DFT results

Within r2SCAN+U, MgUF6 (No. 225) is found to have an average volume of magnesium atoms by Bader partitioning of 4.5 Å³, an average volume of uranium atoms by Bader partitioning of 17.7 Å³ and an average volume of fluorine atoms by Bader partitioning of 17.3 Å³. Ca5Au2In (I4/mcm) was studied in r2SCAN, where its unscreened plasma frequency equals 2.47 eV, its r.m.s. Fermi speed equals 3.51 ×10⁵ m/s, its ρλ equals 30.1 ×10⁻¹⁶ Ω m², its lowest plasma frequency ω_p equals 2.46 eV, its ħω_p (max) equals 2.50 eV and its resistivity × MFP along the best axis equals 29.7 ×10⁻¹⁶ Ω m². Within r2SCAN+rVV10 with HSE06 band edges, cubic indium phosphide (100) with a cubic TiPtGe(100) overlayer, fit 2 is found to have a VBO (TiPtGe − InP) of -0.0202 eV and a CBO (TiPtGe − InP) of 0.102 eV. Within r2SCAN, Rh2MnSb (001) (No. 139) (terminated by a half layer of MnSb, with 2 Rh beneath) is found to have a sphere-integrated magnetisation of the outermost manganese atoms of 4.16 μB. Within HSE06 + SOC, holes in SrBiF7 (P21/m) (remark: The holes are so heavy that they may hop rather than move in bands, which the calculation assumes) is found to have a S (300 K, doping 1e+18 cm⁻³) of 710 uV/K, a S (300 K, doping 1e+19 cm⁻³) of 512 uV/K, a S (300 K, doping 1e+20 cm⁻³) of 317 uV/K and a S (300 K, doping 1e+21 cm⁻³) of 148 uV/K. Within HSE06, V3GaC2 (No. 194) is found to have a mean density of states in a window of roughly ±0.4 eV centred on E_F of 0.380 states/eV per atom. Within the study of adsorption in HSE06+D4 (starting from r2SCAN's structures), the (100) surface of ScHf3N4 (Pm-3m) (remark: on one of two sides that nearly tie) is found to have an adsorption energy ΔE_H calculated with HSE06+D4 of -0.78 eV. LaYGaSn (No. 38) was studied in r2SCAN, where its gallium 4s occupation number per atom equals 1.2, its DOS-weighted average of E − E_F over occupied Ga 4s states equals -5.93 eV, its gallium 4p occupation number per atom equals 2.2, its DOS-weighted average of E − E_F over occupied Ga 4p states equals -1.79 eV, its tin 5s occupation number per atom equals 1.3 and its DOS-weighted average of E − E_F over occupied Sn 5s states equals -7.45 eV. LaMg2SnSi (I4mm) was studied in r2SCAN, where its zz component of the La electric-field-gradient tensor in its principal axis system equals 4.58 ×10²¹ V/m², its η_Q(La) equals 0.00, its magnitude of the La quadrupole coupling constant equals 22.8 MHz, its highest NQR transition frequency for La equals 4.89 MHz, its zz component of the Mg electric-field-gradient tensor in its principal axis system equals 0.28 ×10²¹ V/m² and its η_Q(Mg) equals 0.23. Within r2SCAN, EuCuTeO6 (No. 163) is found to have a formation energy of -1.61 eV/atom. Within PET-MAD-S 1.6 (machine-learned potential), ferroelectric lithium tantalate (-1.6% biaxial strain in the (10-10) plane) is found to have an average volume per atom of 10.2 Å³ per atom. When unstrained LiTaO3 (R3c) is measured, the volume is 10.57 Å³/atom (293 K, diffraction). Al5P3BiSb (No. 160) was studied in PBEsol (remark: without LO-TO splitting), where its ω_max(Γ) equals 433 cm⁻¹. Within r2SCAN, Sr5In2 (No. 72) is found to have an average volume of strontium atoms by Bader partitioning of 26.9 Å³ and an average volume of indium atoms by Bader partitioning of 74.2 Å³. ZrFeB4 (Pbam) was studied in r2SCAN, where its zz component of the Zr electric-field-gradient tensor in its principal axis system equals -2.19 ×10²¹ V/m², its η_Q(Zr) equals 0.08, its magnitude of the Zr quadrupole coupling constant equals 9.33 MHz, its highest NQR transition frequency for Zr equals 2.80 MHz, its zz component of the Fe electric-field-gradient tensor in its principal axis system equals 0.57 ×10²¹ V/m² and its η_Q(Fe) equals 0.42. Within HSE06, a zirconium-for-silicon substitution in O45.45Si36.36N18.18 glass (mean over sites) (remark: this method missed its lab check in oxides; a learned potential made the glass; HSE06 spreads holes too much in silica; only 3 of 6 sites gave a value) is found to have a vertical CTL (-1 → 0) vs. VBM of 3.59 eV and an E_CBM − ε_vert(-1→0) of 1.96 eV. Ba2TiTaO6 (No. 71) was studied in r2SCAN+U shifted to the HSE06 gap, where its n_a(589 nm) equals 2.41, its index of refraction along b at a wavelength of 589 nm equals 2.54 and its refractive index n in the crystallographic c direction at λ = 589 nm equals 2.55. lithium thiophosphate (100) (No. 31) (Li-terminated, with S beneath) was studied in r2SCAN, where its perpendicular relaxation of the outermost lithium atoms away from the slab's central plane equals -0.19 angstrom. A silicon-for-vanadium substitution in wolframite-type indium vanadate was studied in r2SCAN with HSE06 band edges, where its luminescence band width at 300 K for capture of an electron by the defect with charge 0 equals 0.53 eV. CoNiCu (No. 156) was studied in r2SCAN, where its real part of the relative permittivity at 633 nm equals -15 and its dielectric loss factor ε″ at 633 nm wavelength equals 24. C9H11AlO2Se (P-1) was studied in r2SCAN+rVV10, where its elastic modulus c45 equals 0.6 GPa, its elastic modulus c46 equals -2.2 GPa and its elastic modulus c56 equals -3.1 GPa. Within r2SCAN+rVV10 shifted to the HSE06 gap, LaBrClF (No. 160) is found to have a direct-transition absorption onset at α = 1 × 10⁴ cm⁻¹ of 5.56 eV, a theoretical E_onset − E_g of 0.23 eV, a direct-transition absorption onset at α = 10 × 10⁴ cm⁻¹ of 5.71 eV, an absorption coefficient at 589 nm from direct transitions of 0.00 per μm and a photovoltaic efficiency limit of a 0.5 μm film from direct optical transitions of 0.0 %. Within HSE06 + SOC, hole transport in Zn5TeSe4 (No. 119) is found to have a maximum S²σ/τ at 300 K of 14 ×10¹⁰ W/(m K² s), a maximum S²σ/τ at 600 K of 34 ×10¹⁰ W/(m K² s) and a maximum S²σ/τ at 900 K of 50 ×10¹⁰ W/(m K² s). Within r2SCAN, VRu3Si (No. 63) is found to have an average imaginary part of the interband relative permittivity (800–2500 nm) of 38. Within r2SCAN, K5Pr4Si4O16F (No. 82) is found to have a B_0 of 98 GPa.